Calculated properties

We ran GGA-PBEsol on Cs2AuI (cesium gold iodide) [R3m, #160] and found that its elastic constant C13 is 7.82 GPa, its elastic constant C33 is 16.25 GPa, its elastic constant C44 is 7.57 GPa, its Poisson's ratio (Hill average) is 0.318, its longitudinal speed of sound in a polycrystal is 1.773 km/s and its transverse speed of sound in a polycrystal is 0.917 km/s. When the (100) surface of Lu6Pd16In7 [Fm-3m] is calculated with r2SCAN meta-GGA, the surface energy is 1.35 J/m2. When Mg on Hf's site next to interstitial Cu in monoclinic HfO2 [P21/c] is calculated with HSE06 hybrid DFT (remark: shallow levels aren't counted), the highest stable charge is 2 e and the lowest stable charge is -3 e. We ran r2SCAN meta-GGA on intermetallic TiTaMn2 [Fm-3m, #225] and found that its interband ε2 (0.5 eV) is 29, its interband ε2 (0.75 eV) is 26, its interband ε2 (1 eV) is 10, its interband ε2 (1.25 eV) is 12, its interband ε2 (1.5 eV) is 17 and its interband ε2 (2 eV) is 25. We ran r2SCAN+DMFT at 600 K with J = 0.5 eV and a fixed double counting, paramagnetic on Mg2V3Mo6N12 (magnesium vanadium molybdenum nitride) [P-31m, #162] (j: 0.5, double counting: fixed, bands: r2scan, kelvin: 600) and found that its paramagnet's gap by DMFT is 0.0 eV, its paramagnet's largest lasting local moment along one axis by DMFT is 0.77 μB and its largest instantaneous local moment along one axis by DMFT is 1.85 μB. We ran r2SCAN meta-GGA on barite-type BaBeF4 and found that its bulk modulus is 61 GPa. We ran r2SCAN with HSE06 band edges on a missing Cu atom (VCu) in CuMg2AlSe4 (copper magnesium aluminum selenide) [I-42m, #121] (remark: further charges may be stable) and found that its zero phonon line (electron capture at charge 0) is 2.23 eV, its relaxation energy (electron capture at charge 0) is 0.19 eV, its mean phonon energy (electron capture at charge 0) is 34 meV, its lower bound on the Huang Rhys factor (electron capture at charge 0) is 5.5, its classical barrier to nonradiative capture (electron capture at charge 0) is 5.57 eV and its emission peak if radiative (electron capture at charge 0) is 2.04 eV. When Ag32N (silver nitride) [Pm-3m, #221] (NSP calculation) is calculated with r2SCAN meta-GGA, the formation energy is 0.10 eV/atom. We ran r2SCAN+U on MgTi23O40 [Cm] and found that its field gradient Vzz (Mg) is 1.33 ×10²¹ V/m², its field gradient's asymmetry (Mg) is 0.24, its quadrupole coupling size (Mg) is 6.38 MHz and its highest NQR line (Mg) is 1.89 MHz. When intermetallic V13Al3 [Amm2, #38] is calculated with r2SCAN meta-GGA, the states at the Fermi level per eV per atom of its element (V 3d) is 0.84 and the states at the Fermi level per eV per atom of its element (Al 3p) is 0.12. When wurtzite HgS [P63mc] is calculated with r2SCAN meta-GGA, the bulk modulus is 58 GPa. Experimentally, HgS (cinnabar, P3121) has a bulk modulus of 19.4 GPa (powder, compressibility data). We ran r2SCAN meta-GGA on CaCu4Si2 (calcium copper silicide) [Cmmm, #65] and found that its reflectance (450 nm) is 43 %, its reflectance (550 nm) is 51 %, its reflectance (633 nm) is 59 % and its reflectance (650 nm) is 59 %.